r2SCAN run on Ba3BiSb2O9 in P-3m1 finished: interband ε2 (0.5 eV) = 0.00, interband ε2 (0.75 eV) = 0.11, interband ε2 (1 eV) = 1.1, interband ε2 (1.25 eV) = 2.0, interband ε2 (1.5 eV) = 2.9, interband ε2 (2 eV) = 1.4
r2SCAN+rVV10 run on RbCeMnTe3 in Cmcm finished: energy above hull = 5 meV/atom, cohesive energy = 4.00 eV/atom, density = 5.06 g/cm³, formation energy with spin-orbit coupling = -1.297 eV/atom
r2SCAN run on cubic Laves phase YbNi2 finished: electrons per atom (filled shells, Yb 5d) = 2.2, band centre from the Fermi level (filled shells, Yb 5d) = -2.75 eV, electrons per atom (filled shells, Yb 4f) = 13.7, band centre from the Fermi level (filled shells, Yb 4f) = -0.38 eV, electrons per atom (filled shells, Ni 3d) = 8.8, band centre from the Fermi level (filled shells, Ni 3d) = -1.81 eV
r2SCAN run on MgZnAl6 in Amm2 finished: wavelength (dip in reflectance) = 700 nm, reflectance (dip in reflectance) = 81 %
SevenNet-l3i5+D3(BJ) (machine-learned potential) run on beta-InSe in P63/mmc, +2% biaxial strain in the (0001) plane finished: energy relative to the unstrained cell = 5.723 meV/atom, mean in-plane stress, positive in tension = 1.472 GPa
r2SCAN+rVV10 run on Ba12Pd5Cu in C2/m finished: mean Bader basin volume (Ba) = 46.7 Å³, mean Bader basin volume (Pd) = 42.7 Å³, mean Bader basin volume (Cu) = 41.4 Å³
r2SCAN run on BaZnSn in P-6m2 finished: field gradient Vzz (Ba) = -4.99 ×10²¹ V/m², field gradient's asymmetry (Ba) = 0.00, quadrupole coupling size (Ba) = 28.5 MHz, highest NQR line (Ba) = 14.2 MHz, field gradient Vzz (Zn) = 9.21 ×10²¹ V/m², field gradient's asymmetry (Zn) = 0.00
r2SCAN+rVV10 run on V5Cr3 in P4/mmm finished: computed band gap = 0.00 eV
r2SCAN run on wurtzite zinc(II) oxide in P63mc, (F(O)–In(Zn)) defect complex finished: transition level above valence band (+2/0) = 1.45 eV
HSE06 + spin-orbit coupling run on InGaAs (In fraction 0.5)/In0.5Al0.4375Ga0.0625As heterojunction on a (001) InP substrate finished: electron barrier from the first layer into the second = 0.409 eV, hole barrier from the first layer into the second = 0.242 eV, computed first layer's gap = 0.652 eV, computed second layer's gap = 1.30 eV
r2SCAN run on PdNb4Se8 in P63/mmc finished: electrons per atom (filled shells, Pd 4d) = 9.0, band centre from the Fermi level (filled shells, Pd 4d) = -3.14 eV, electrons per atom (filled shells, Nb 4d) = 4.2, band centre from the Fermi level (filled shells, Nb 4d) = -2.76 eV, electrons per atom (filled shells, Se 4p) = 4.3, band centre from the Fermi level (filled shells, Se 4p) = -3.50 eV
PBEsol run on NH4I in Imm2 finished: lowest optical phonon at the zone centre (negative if imaginary) = -74.53 cm⁻¹, mean electronic relative permittivity = 2.935, long-wavelength refractive index (mean over directions) = 1.713 [experiment: NH4I (phase not stated): refractive index = 1.7031 (at 589 nm, cubic)]
r2SCAN run on hafnium germanate (HfGeO4) in Cmmm, (100) in-plane biaxial strain of -3.6%, no out-of-plane cell relaxation finished: median energy of the optical transitions = 11.14 eV, energy relative to the unstrained cell = 60.90 meV/atom, mean in-plane stress, positive in tension = -26.76 GPa
PBE0 run on monoclinic HfO2 in P21/c, Lu on Hf's site next to interstitial F (remark: the host may rearrange around Lu_Hf–F_i(-1); Lu_Hf–F_i can rearrange into a lower defect) finished: transition level above valence band (-1/-2) = 2.01 eV
HSE06 run on LiBaBiIrO6 in Cm finished: volume = 13.9 Å³ per atom
PBEsol run on BiAlTe3 in P21/m finished: density = 6.626 g/cm³, mean distance to the nearest neighbour = 2.869 Å, lattice constant a = 6.965 Å, lattice constant b = 4.152 Å, lattice constant c = 10.88 Å, β of the conventional cell = 99.85 °
PET-OMat-S (machine-learned potential) run on TiIrSi2 in Pmn21 finished: energy of formation = -0.60 eV per atom
r2SCAN run on Sc4GeS2 in Cmcm, (1 3 0) surface plane (remark: on (130), with the saddle 0.05 eV below the gas) finished: barrier to splitting gaseous H2 in r2SCAN = 0 eV
r2SCAN+rVV10 run on TiN(100) (Fm-3m) on a Hf3Al3C5(0001) (P63/mmc) substrate finished: work of separation = 2.03 J/m², shortest distance across = 1.95 Å, contact potential = -0.51 eV
r2SCAN run on LaAsO3 in P21/c finished: highest polar longitudinal frequency = 801 cm-1
r2SCAN run on LaNi2SnSb in P4/nmm finished: resistivity times mean free path along worst axis = 25.0 ×10⁻¹⁶ Ω m²
HSE06 run on ReH2Br6 in P21/c finished: computed least direct gap = 2.43 eV
PET-MAD-S 1.6 (machine-learned potential) run on Cd2SnPbAs2Sb2 in C2 finished: energy of formation = -0.07 eV per atom
r2SCAN run on BaCoNiP2 in I-4m2 finished: largest spin moment within a sphere = 1.27 μB
PBEsol run on rutile GeO2 in P42/mnm finished: volume = 9.4 Å³ per atom [experiment: volume = 9.21 Å³/atom (diffraction)]
r2SCAN run on β-lithium nitride, (10-10) surface plane finished: surface energy = 0.67 J/m²
r2SCAN run on CrNi6Rh in P-6m2 finished: interband ε2 (0.5 eV) = 125, interband ε2 (0.75 eV) = 78, interband ε2 (1 eV) = 63, interband ε2 (1.25 eV) = 52, interband ε2 (1.5 eV) = 34, interband ε2 (2 eV) = 26
HSE06 run on MgNiGe2O6 in C2/c finished: computed band gap = 4.29 eV
r2SCAN+rVV10 run on SrPb5Se6 in C2/m finished: mean Bader charge (Sr) = 1.49 e, mean Bader charge (Pb) = 0.95 e, mean Bader charge (Se) = -1.04 e
r2SCAN+U run on InV3O8 in P1 finished: energy above hull = 88 meV/atom, density = 4.41 g/cm³
r2SCAN run on PrNiHg in Cmcm, (0 1 0) surface plane, spin polarisation off finished: work function = 4.14 eV
PBEsol+DMFT run on YTiGe in P4/nmm finished: largest lasting moment of a d shell in the paramagnet = 0.358 μB, largest instantaneous moment of a d shell = 1.667 μB, mass enhancement of the quasiparticles = 1.254